{"compound": "Mg₃BN₃ (magnesium boron nitride)", "space_group": "P6₃/m", "system": "under an applied pressure of 12 GPa", "method": "PET-OMAD-S (machine-learned potential)", "V/N [Å³/atom]": 9.4, "measured": "Mg3BN3 (P63/mmc) at ambient pressure: volume 12.46 Å³/atom (diffraction)"}
{"compound": "Au₂Mn", "space_group": "C2/m", "method": "PBEsol", "V/N [Å³/atom]": 16.0}
{"compound": "NdSSbTh", "space_group": "R3m", "method": "r2SCAN", "V/N [Å³/atom]": 27.9}
{"compound": "YGaAlN3", "space_group": "P63mc", "method": "PBEsol", "V/N [Å³/atom]": 13.1}